First-principles data

DFT (r2SCAN) predicts that tetragonal Pt2Li5H9 (I4/mcm, tetragonal) (remark: without LO-TO splitting) has a highest Γ-point phonon frequency of 2126 cm-1.

DFT (r2SCAN) gives TlAsF6 (R-3) (remark: without LO-TO splitting) a highest Γ-point phonon frequency of 665 cm-1.

DFT (r2SCAN) gives monoclinic Bi2Au2Ba (P21/m, monoclinic) (lattice fixed to that of BaAu2Sb2) (remark: without LO-TO splitting) a highest Γ-point phonon frequency of 144 cm-1.

DFT (r2SCAN) gives hexagonal AuLa3SiS7 (P63, hexagonal) (remark: without LO-TO splitting) a highest Γ-point phonon frequency of 541 cm-1.

hybrid DFT (HSE06) predicts that tetragonal ordered Mg0.25Cd0.25Hg0.5Se (I-42m, tetragonal) (-0.8% [100] uniaxial strain) (remark: without LO-TO splitting) has a highest Γ-point phonon frequency of 271 cm-1.

DFT (r2SCAN) gives monoclinic Sb3AlNAs3 (Cm, monoclinic) (under biaxial strain of -1.5% in the (001) plane) (remark: doubtful: it relaxed to a cell whose proportions differ from the given one's by over 8%; without LO-TO splitting) a highest Γ-point phonon frequency of 683 cm-1.

r2SCAN+rVV10 gives orthorhombic AgTlTeO3 (Iba2, orthorhombic) (remark: without LO-TO splitting) a highest Γ-point phonon frequency of 727 cm-1.

DFT-PBEsol gives tetragonal In2ScYN4 (I4/mmm, tetragonal) (external pressure of 8 GPa) (remark: without LO-TO splitting) a highest Γ-point phonon frequency of 514 cm-1.

DFT (r2SCAN) gives monoclinic Bi2Ni (C2/m, monoclinic) (+2.4% [001] uniaxial strain) (remark: without LO-TO splitting) a highest Γ-point phonon frequency of 216 cm-1.

MACE-MPA-0 (machine-learned potential) gives tetragonal MnCo2 (I4/mcm, tetragonal) (remark: without LO-TO splitting) a highest Γ-point phonon frequency of 283 cm-1.

HSE12 predicts that orthorhombic SnPt2Ca2 (Immm, orthorhombic) (remark: without LO-TO splitting) has a highest Γ-point phonon frequency of 203 cm-1.

r2SCAN+rVV10 predicts that α-Bi2O5Se (remark: without LO-TO splitting) has a highest Γ-point phonon frequency of 817 cm-1.

DFT (r2SCAN) gives tetragonal PbPd2Lu2 (P4/mbm, tetragonal) (remark: has imaginary modes; without LO-TO splitting) a highest Γ-point phonon frequency of 170 cm-1.

SevenNet-l3i5 (machine-learned potential) gives tetragonal GaCo2Y3 (P4/mmm, tetragonal) (under biaxial strain of -2.25% in the (001) plane) (remark: without LO-TO splitting) a highest Γ-point phonon frequency of 190 cm-1.

B3LYP gives Ca2SnGeTe4 (P2/m) (remark: without LO-TO splitting) a highest Γ-point phonon frequency of 182 cm-1.

DFT (r2SCAN) gives tetragonal PdFe (I41/amd, tetragonal) (+1% biaxial strain in (001), no Poisson relaxation) (remark: without LO-TO splitting) a highest Γ-point phonon frequency of 210 cm-1.

PET-OMat-S (machine-learned potential) gives tetragonal Ni3Co (I4/mmm, tetragonal) (remark: without LO-TO splitting) a highest Γ-point phonon frequency of 275 cm-1.

DFT (r2SCAN) gives cuprite-type Ag2O (remark: without LO-TO splitting) a highest Γ-point phonon frequency of 549 cm-1. As measured, Ag2O (Pn-3m) has a highest zone-centre phonon of 540 cm⁻¹ (powder, 300 K, far-infrared absorption).

PET-OMAD-S (machine-learned potential) gives Ta3Ru (P4/mmm) (remark: without LO-TO splitting) a highest Γ-point phonon frequency of 190 cm-1.

DFT (r2SCAN) predicts that Chevrel-phase YMo6S8 (R-3) (remark: without LO-TO splitting) has a highest Γ-point phonon frequency of 436 cm-1.

PET-OMat-S (machine-learned potential) predicts that trigonal Mg3Pb3SSe5 (P3m1, trigonal) (remark: without LO-TO splitting) has a highest Γ-point phonon frequency of 294 cm-1.

DFT (r2SCAN) gives cubic InNi2U (Fm-3m, cubic) (under biaxial strain of +3.6% in the (001) plane) (remark: without LO-TO splitting) a highest Γ-point phonon frequency of 168 cm-1.

DFT (r2SCAN) predicts that cubic RhIrScMg (F-43m, cubic) (remark: without LO-TO splitting) has a highest Γ-point phonon frequency of 312 cm-1.

DFT (r2SCAN) predicts that orthorhombic Ni4TbSi (Cmmm, orthorhombic) (remark: without LO-TO splitting) has a highest Γ-point phonon frequency of 385 cm-1.

optPBE-vdW gives trigonal ordered Cd0.25Zn0.75Se0.75Te0.25 (P3m1, trigonal) (remark: without LO-TO splitting) a highest Γ-point phonon frequency of 211 cm-1.

r2SCAN+D3(BJ)-ATM gives orthorhombic Be2PN3 (Cmc21, orthorhombic) (remark: without LO-TO splitting) a highest Γ-point phonon frequency of 1033 cm-1.

DFT (r2SCAN) gives monoclinic InKCs2Br4 (P2/m, monoclinic) (external pressure of 4.5 GPa) (remark: without LO-TO splitting) a highest Γ-point phonon frequency of 173 cm-1.

PET-MAD-S 1.6 (machine-learned potential) gives tetragonal Pt3Ti5 (P-4m2, tetragonal) (remark: without LO-TO splitting) a highest Γ-point phonon frequency of 316 cm-1.

DFT (r2SCAN) predicts that Ga2O3 (Ia-3) (at 1.5 GPa) (remark: without LO-TO splitting) has a highest Γ-point phonon frequency of 731 cm-1. Experiment gives Ga2O3 (monoclinic beta, C2/m) at ambient pressure a highest zone-centre phonon of 766.9 cm⁻¹ (single crystal, 293 K, polarized micro-Raman).

DFT-PBEsol gives tetragonal ordered In0.2Al0.8Sb (I-4, tetragonal) (remark: without LO-TO splitting) a highest Γ-point phonon frequency of 308 cm-1.

PBE0 gives monoclinic CdLuF5 (P21/c, monoclinic) (remark: without LO-TO splitting) a highest Γ-point phonon frequency of 486 cm-1.

DFT (r2SCAN) predicts that orthorhombic Ag3PS4 (Pmn21, orthorhombic) (remark: without LO-TO splitting) has a highest Γ-point phonon frequency of 532 cm-1.